{"formula": "pre-perovskite lead(II) titanate", "case": "+3% biaxial strain in the (001) plane", "xc": "GGA-PBEsol", "computed minimum direct band gap [eV]": 2.317}
{"formula": "zinc-blende AlP", "sg": "F-43m", "experiment": "smallest direct gap 3.62 eV", "xc": "GW (G0W0@PBE)", "computed minimum direct band gap [eV]": 4.204}
{"formula": "wurtzite InP", "sg": "P63mc", "experiment": "InP (P63mc): band gap 1.42 eV (nanostructure, 300 K, photoluminescence)", "xc": "GGA-PBE", "computed minimum direct band gap [eV]": 0.505}
{"formula": "SnSi2Ge3", "sg": "I-4m2", "case": "(100) surface, 6.1 Å film, hydrogen-capped", "xc": "HSE06@PBE", "computed minimum direct band gap [eV]": 1.683}
{"formula": "B1 barium monotelluride", "case": "+1.5% uniaxial strain along [001], other dimensions held", "xc": "GW (G0W0@PBE)", "computed minimum direct band gap [eV]": 2.884}
{"formula": "common salt (NaCl)", "experiment": "band gap 9.0 eV", "xc": "GW (G0W0@PBEsol)", "computed minimum direct band gap [eV]": 8.018}
{"formula": "orthorhombic ordered Zr₀.₇₅Ti₀.₂₅S₂", "sg": "Amm2", "case": "at 4.5 GPa", "xc": "GGA-PBE", "computed minimum direct band gap [eV]": 0.557}
{"formula": "monoclinic ordered GaSe₀.₆₂₅S₀.₃₇₅", "sg": "Cm", "case": "ultrathin sheet, 1 layer", "xc": "revPBE+D3", "computed minimum direct band gap [eV]": 2.462}
{"formula": "rhombohedral CaCP₂", "sg": "R3̄m", "xc": "GLLB-SC", "computed minimum direct band gap [eV]": 1.635}
{"formula": "tetragonal ordered AlP₀.₅As₀.₅", "sg": "P4̄m2", "case": "+2% biaxial strain in the (001) plane, other dimensions held", "xc": "HSE06@PBE", "computed minimum direct band gap [eV]": 2.101}
{"formula": "moissanite-6H (carborundum)", "case": "+3% uniaxial strain along [0001]", "experiment": "unstrained SiC (3C, F-43m): smallest direct gap 6.0 eV (298 K)", "xc": "PBE+D3(BJ)", "computed minimum direct band gap [eV]": 3.066}
{"formula": "ScAl2N3", "sg": "P3m1", "case": "+1% uniaxial strain along [0001]", "xc": "PBE0", "computed minimum direct band gap [eV]": 5.061}
{"formula": "rhombohedral potassium metaniobate", "sg": "R3m", "case": "-2.25% biaxial strain in the (0001) plane, other dimensions held", "xc": "HSE06@PBE", "computed minimum direct band gap [eV]": 4.500}
{"formula": "monoclinic ordered Mg₀.₅Zn₀.₅Cl₂", "sg": "C2/m", "case": "+1.2% biaxial strain in the (100) plane", "xc": "PBE+D3(BJ)", "computed minimum direct band gap [eV]": 4.371}
{"formula": "orthorhombic BAlN₂", "sg": "Pmc2₁", "xc": "DFT-LDA", "computed minimum direct band gap [eV]": 4.638}
{"formula": "Ga2PN", "sg": "P-4m2", "xc": "PBE0", "computed minimum direct band gap [eV]": 1.025}